First-principles data

Compound, Space group, Case, Functional, Remark, Result, experiment
Cd2ZnTe2Se, "P3m1, #156", (10-10) slab, r2SCAN+rVV10, -, E_surf 0.54 J m-2, -
La2GeI2, "R-3m, #166", "hydrogen interstitial, in the growth that favours it most", r2SCAN+rVV10 with HSE06 band edges, further charges may be stable, defect formation energy at the valence band maximum (q = +1) 0.03 eV; defect formation energy at the valence band maximum (q = -1) 1.22 eV, -
Ru(0001) on polar orthorhombic hafnia-structured HfO2(210), -, -, r2SCAN+rVV10, -, interface distance d_int 1.78 Å, -
Ni2Pd4Cu3In3, "P3m1, #156", -, AM05, "doubtful: the average over energy may be far from the value at the Fermi level itself, and can even change the other way", "near-Fermi-level density of states (DOS, window half-width ≈ 0.4 eV) 0.582 states/eV per atom", -
TaNbAu6Zn4, P4/mmm, 2 + 2 superlattice, PBEsol, -, E_f -0.20 eV atom⁻¹, -
B2 PdIn, -, -, PBEsol, -, computed bandgap energy 0.00 eV, "band gap = 0 eV (B2, a metal, no gap)"
Al2Mo3O12, "R-3c, #167", -, r2SCAN, -, net magnetic moment μ 0.00 μ_B/atom, -
TiNbNi2Zn2, "P-3m1, #164", "(10-10) slab, 14.7 Å film", N12, doubtful: it includes the strain energy of another functional's geometry, E_surf 2.40 J m-2, -
Bi3As, "R-3m, #166", -, r2SCAN+rVV10, -, bulk modulus B0 38 GPa, -
α-quartz SiO2, -, complex formed by a carbon atom occupying an oxygen lattice site and a carbon atom occupying an oxygen lattice site, r2SCAN, -, acceptor level (0/-) above Ev 5.01 eV, -
hexagonal CsNiF3, -, at 300 K, r2SCAN+U, -, lattice thermal conductivity along the a axis 0.91 W m⁻¹ K⁻¹; κL along b 0.91 W m⁻¹ K⁻¹; lattice part of the thermal conductivity along c 11 W m⁻¹ K⁻¹, -
beta-PbO, -, -, r2SCAN, -, mass density 9.03 g/cm³; energy relative to competing phases 10 meV atom⁻¹; cohesive energy per atom 4.04 eV atom⁻¹, "density = 9640 kg/m³ (yellow, 298 K), cohesive energy = 3.4134 eV per atom (yellow, 0 K)"
orthorhombic Sr2Si, Pnma, -, HSE06@PBE, -, computed direct band gap 0.865 eV, -
Sr2Pd3Bi, R-3m, -, r2SCAN, -, hyperbolic bandwidth 0.00 eV; average imaginary part of the interband relative permittivity (800–2500 nm) 35, -
Hf2N2Se, "Immm, #71", "(100) slab, 3.6 Å film", PBEsol, -, CBM depth below vacuum 3.56 eV, -
WMoTeSe3, "P-6m2, #187", -, r2SCAN+rVV10, -, cV(298 K) 0.216 J g⁻¹ K⁻¹, -
SrCa2Se3, Immm, -, r2SCAN+rVV10, -, "Pugh ratio (K/G) 1.48; vl 4.87 km s⁻¹; shear-wave speed cs 2.90 km s⁻¹; average sound velocity 3.21 km s⁻¹; Debye temperature TD 317 K; κph,min 0.65 W m⁻¹ K⁻¹", -
Pb4SSe2Te, "R3m, #160", -, SevenNet-l3i5 (machine-learned potential), -, lowest ω_opt(Γ) (< 0 if imaginary) 27.17 1/cm, -
BaGa2GeSe6, P1, -, r2SCAN and r2SCAN+rVV10, -, clamped-ion dielectric permittivity ε(∞) 6.61; phonon contribution to the static permittivity 7.11; refractive index 2.57; refractive index anisotropy (Δn) 0.110; normal-incidence reflectance below the band gap 0.194; electronic contribution to the polarizability 41.3 Å³ per formula unit, -
SnSi3Ge4, P3m1, -, HSE06, -, E_f 0.08 eV atom⁻¹, -
Y7IrV8O32, "I-4, #82", (100) slab, r2SCAN, perhaps lowered by a distortion, E_surf 1.36 J m-2, -
ZrTe, P-6m2, -0.75% uniaxial strain along [11-20], LAK, -, average volume per atom 25.1 Å3/atom, unstrained ZrTe (P-6m2): volume = 23.68 Å³/atom (diffraction)
Ta2NiGa3, "P63/mmc, #194", -, r2SCAN, "metallic, and in good metals electrons carry most of the heat", "Pugh ratio (K/G) 1.68; vl 5.32 km s⁻¹; shear-wave speed cs 3.07 km s⁻¹; average sound velocity 3.40 km s⁻¹; Debye temperature TD 417 K; κph,min 1.1 W m⁻¹ K⁻¹", -
Sc3C, "C2/m, #12", -, r2SCAN, -, spin polarization of the current (negative for minority spin) 20 %; minimum plasma frequency over all directions 1.51 eV; largest principal plasma frequency 2.33 eV; resistivity–mean free path product 24.3 10⁻¹⁶ Ω m²; best-axis resistivity scaling figure of merit ρ0 × λ 18.6 10⁻¹⁶ Ω m²; worst-axis ρλ product 40.1 10⁻¹⁶ Ω m², -